At the r²SCAN level, Ti4NbPt5 (P4/mmm, #123) shows an antiferromagnetic ordering temperature of 150 K, a mean-field transition temperature T_MF of 373 K, a paramagnetic Curie–Weiss temperature of 309 K and a magnon bandwidth of 689 meV.

At the r2SCAN+U level, NaMoP2O7 (P21/c, #14) (remark: Some of its fitted couplings may be false, so none of these values can be relied on) shows an antiferromagnetic ordering temperature of 2.4 K, a mean-field transition temperature T_MF of 4.1 K, a paramagnetic Curie–Weiss temperature of -3.1 K, a magnon bandwidth of 0.91 meV and a maximum magnon velocity v_max of 0.29 km s⁻¹.

According to r²SCAN, HfMoCr (Imma, #74) (remark: The state that began with all its spins parallel has lost its moments, and lies 49 meV per spin above this order in r2SCAN, which is far less than parallel spins do in the model. So its spins don't follow the model, and none of these values can be relied on) has an antiferromagnetic ordering temperature of 477 K, a mean-field transition temperature T_MF of 865 K, a paramagnetic Curie–Weiss temperature of -785 K, a magnon bandwidth of 236 meV and a maximum magnon velocity v_max of 85 km s⁻¹.

At the r²SCAN level, Rb2Mn3S4 (Ibam, #72) shows an antiferromagnetic ordering temperature of 252 K, a mean-field transition temperature T_MF of 1150 K and a paramagnetic Curie–Weiss temperature of -1760 K.

At the r²SCAN level, Cu2CrSiS4 (I-42m, #121) shows an antiferromagnetic ordering temperature of 11 K, a mean-field transition temperature T_MF of 27 K, a paramagnetic Curie–Weiss temperature of -55 K, a magnon bandwidth of 5.3 meV and a maximum magnon velocity v_max of 3.1 km s⁻¹.

At the r²SCAN level, Ba2MnTe2F2 (P-4m2) shows an antiferromagnetic ordering temperature of 118 K, a mean-field transition temperature T_MF of 286 K, a paramagnetic Curie–Weiss temperature of -278 K, a magnon bandwidth of 32 meV, a maximum magnon velocity v_max of 14 km s⁻¹ and a lowest magnon velocity of 0.91 km s⁻¹.

According to r²SCAN, Mg6NiCoO8 (P4/mmm, #123) has an antiferromagnetic ordering temperature of 413 K, a mean-field transition temperature T_MF of 579 K, a paramagnetic Curie–Weiss temperature of -515 K, a magnon bandwidth of 187 meV and a maximum magnon velocity v_max of 44 km s⁻¹.

At the r²SCAN level, Cu2Ti3O8 (C2/m, #12) shows an antiferromagnetic ordering temperature of 19 K, a mean-field transition temperature T_MF of 37 K, a paramagnetic Curie–Weiss temperature of -48 K, a magnon bandwidth of 18 meV, a maximum magnon velocity v_max of 6.0 km s⁻¹ and a lowest magnon velocity of 4.0 km s⁻¹.

According to r2SCAN+U+rVV10, Ni5(TeO3)4Br2 (C2/c, #15) has an antiferromagnetic ordering temperature of 17 K, a mean-field transition temperature T_MF of 37 K, a paramagnetic Curie–Weiss temperature of -16 K, a magnon bandwidth of 13 meV, a maximum magnon velocity v_max of 1.6 km s⁻¹ and a lowest magnon velocity of 1.1 km s⁻¹.

At the r²SCAN level, Pt2NiGe (P4/mmm, #123) shows an antiferromagnetic ordering temperature of 267 K, a mean-field transition temperature T_MF of 319 K and a magnon bandwidth of 487 meV.

At the r²SCAN level, SrFeN3 (Cmcm, #63) shows an antiferromagnetic ordering temperature of 1200 K, a mean-field transition temperature T_MF of 2220 K, a paramagnetic Curie–Weiss temperature of -629 K, a magnon bandwidth of 665 meV, a maximum magnon velocity v_max of 180 km s⁻¹ and a lowest magnon velocity of 32 km s⁻¹.

According to r2SCAN+rVV10, CsGdZnS3 (Cmcm, #63) has an antiferromagnetic ordering temperature of 4.1 K, a mean-field transition temperature T_MF of 9.9 K, a paramagnetic Curie–Weiss temperature of -9.8 K, a magnon bandwidth of 0.73 meV and a maximum magnon velocity v_max of 0.39 km s⁻¹.

At the r²SCAN level, MgGaCrS4 (Imma, #74) shows an antiferromagnetic ordering temperature of 76 K, a mean-field transition temperature T_MF of 130 K, a paramagnetic Curie–Weiss temperature of 38 K, a magnon bandwidth of 41 meV, a maximum magnon velocity v_max of 6.1 km s⁻¹ and a lowest magnon velocity of 3.7 km s⁻¹.

According to r2SCAN+U, potassium manganese chloride (KMnCl3) (P4/mbm, #127) has an antiferromagnetic ordering temperature of 84 K, a mean-field transition temperature T_MF of 123 K, a paramagnetic Curie–Weiss temperature of -146 K, a magnon bandwidth of 13 meV and a maximum magnon velocity v_max of 5.9 km s⁻¹. When KMnCl3 (phase not stated) is measured, the Néel temperature is 100 K (magnetic resonance). When KMnCl3 (β) is measured, the Curie-Weiss temperature is 1.5 K (fit above 24.3 K).

At the r²SCAN level, Rb2SrOs2O7 (I4/mmm, #139) shows an antiferromagnetic ordering temperature of 405 K, a mean-field transition temperature T_MF of 707 K, a paramagnetic Curie–Weiss temperature of -616 K, a magnon bandwidth of 172 meV and a maximum magnon velocity v_max of 60 km s⁻¹.

At the r²SCAN level, NaOsO4 (I41/a) shows an antiferromagnetic ordering temperature of 65 K, a mean-field transition temperature T_MF of 102 K, a paramagnetic Curie–Weiss temperature of -101 K, a magnon bandwidth of 71 meV, a maximum magnon velocity v_max of 32 km s⁻¹ and a lowest magnon velocity of 17 km s⁻¹.

According to r²SCAN, Ti6AgIn5 (Cmmm) has an antiferromagnetic ordering temperature of 294 K, a magnon bandwidth of 444 meV and a maximum magnon velocity v_max of 32 km s⁻¹.

At the r2SCAN+U+rVV10 level, C2H6CoO6 (P21/c, #14) shows an antiferromagnetic ordering temperature of 8.3 K, a mean-field transition temperature T_MF of 17 K, a paramagnetic Curie–Weiss temperature of -8.3 K, a magnon bandwidth of 3.1 meV, a maximum magnon velocity v_max of 0.38 km s⁻¹ and a lowest magnon velocity of 0.11 km s⁻¹.

According to r2SCAN+U, MnAlSiO5 (Pnnm, #58) has an antiferromagnetic ordering temperature of 94 K, a mean-field transition temperature T_MF of 233 K, a paramagnetic Curie–Weiss temperature of -182 K, a magnon bandwidth of 27 meV, a maximum magnon velocity v_max of 10 km s⁻¹ and a lowest magnon velocity of 6.6 km s⁻¹.

At the r²SCAN level, SrFeOSe (Pnma, #62) shows an antiferromagnetic ordering temperature of 235 K, a mean-field transition temperature T_MF of 577 K, a paramagnetic Curie–Weiss temperature of -454 K, a magnon bandwidth of 83 meV, a maximum magnon velocity v_max of 31 km s⁻¹ and a lowest magnon velocity of 8.8 km s⁻¹.

At the r2SCAN+U level, manganese(II) titanate (MnTiO3) (Cmcm, #63) shows an antiferromagnetic ordering temperature of 19 K, a mean-field transition temperature T_MF of 29 K, a paramagnetic Curie–Weiss temperature of -27 K, a magnon bandwidth of 3.2 meV, a maximum magnon velocity v_max of 1.2 km s⁻¹ and a lowest magnon velocity of 0.88 km s⁻¹. Experimentally, MnTiO3 (R-3) has a highest magnon energy of 10.7 meV (at 2 K, by inelastic neutron scattering). Experimentally, MnTiO3 (ilmenite, R-3) has a Néel temperature of 63.5 K (resonance and specific heat) and a Curie-Weiss temperature of -220 K (dc susceptibility).

According to r²SCAN, Sr2CuCrO3S (P4/nmm) has an antiferromagnetic ordering temperature of 24 K, a mean-field transition temperature T_MF of 62 K, a paramagnetic Curie–Weiss temperature of -85 K, a magnon bandwidth of 11 meV and a maximum magnon velocity v_max of 4.4 km s⁻¹.

According to r²SCAN, VCo2Al3 (P4/mmm, #123) (remark: The state that began with all its spins parallel has moments of quite other sizes, and lies 28 meV per spin above this order in r2SCAN, which is far less than in the model. So its spins don't follow the model, and none of these values can be relied on) has an antiferromagnetic ordering temperature of 957 K, a mean-field transition temperature T_MF of 1490 K, a paramagnetic Curie–Weiss temperature of -1240 K, a magnon bandwidth of 593 meV, a maximum magnon velocity v_max of 170 km s⁻¹ and a lowest magnon velocity of 120 km s⁻¹.

According to r2SCAN+U+rVV10, Rb3Fe2Cl9 (P-3m1, #164) has an antiferromagnetic ordering temperature of 123 K, a mean-field transition temperature T_MF of 259 K, a paramagnetic Curie–Weiss temperature of -345 K, a magnon bandwidth of 25 meV, a maximum magnon velocity v_max of 10 km s⁻¹ and a lowest magnon velocity of 8.3 km s⁻¹.

According to r2SCAN+U+rVV10, PbV2Cl6 (P-31m) has an antiferromagnetic ordering temperature of 17 K, a mean-field transition temperature T_MF of 27 K, a paramagnetic Curie–Weiss temperature of -27 K, a magnon bandwidth of 4.7 meV and a maximum magnon velocity v_max of 1.8 km s⁻¹.

At the r2SCAN+U level, BaCo2(PO4)2·H2O (C2) shows an antiferromagnetic ordering temperature of 7.1 K, a mean-field transition temperature T_MF of 25 K, a paramagnetic Curie–Weiss temperature of -31 K, a magnon bandwidth of 4.7 meV, a maximum magnon velocity v_max of 1.7 km s⁻¹ and a lowest magnon velocity of 0.25 km s⁻¹.

At the r2SCAN+U level, CsMo2O3(PO4)2 (P21/c, #14) shows an antiferromagnetic ordering temperature of 2.8 K, a mean-field transition temperature T_MF of 16 K, a paramagnetic Curie–Weiss temperature of -17 K, a magnon bandwidth of 6.9 meV and a maximum magnon velocity v_max of 3.5 km s⁻¹.

According to r2SCAN+U, CsVF3 (Pm-3m) has an antiferromagnetic ordering temperature of 72 K, a mean-field transition temperature T_MF of 99 K, a paramagnetic Curie–Weiss temperature of -101 K, a magnon bandwidth of 17 meV and a maximum magnon velocity v_max of 6.4 km s⁻¹.

According to r²SCAN, Sc2Hf2Co3 (R-3m, #166) has an antiferromagnetic ordering temperature of 178 K.

At the r2SCAN+U level, MgCo2F6 (R3, #146) shows an antiferromagnetic ordering temperature of 8.3 K, a mean-field transition temperature T_MF of 12 K, a paramagnetic Curie–Weiss temperature of -8.5 K, a magnon bandwidth of 2.5 meV and a maximum magnon velocity v_max of 0.62 km s⁻¹.

At the r2SCAN+rVV10 level, FrGd2CuS4 (Cmcm, #63) shows an antiferromagnetic ordering temperature of 9.9 K, a mean-field transition temperature T_MF of 15 K, a paramagnetic Curie–Weiss temperature of -18 K, a magnon bandwidth of 1.2 meV, a maximum magnon velocity v_max of 0.59 km s⁻¹ and a lowest magnon velocity of 0.42 km s⁻¹.

At the r²SCAN level, Ru(TeO3)2 (P21/c, #14) shows an antiferromagnetic ordering temperature of 24 K, a mean-field transition temperature T_MF of 32 K, a paramagnetic Curie–Weiss temperature of -26 K, a magnon bandwidth of 8.7 meV, a maximum magnon velocity v_max of 5.1 km s⁻¹ and a lowest magnon velocity of 2.7 km s⁻¹.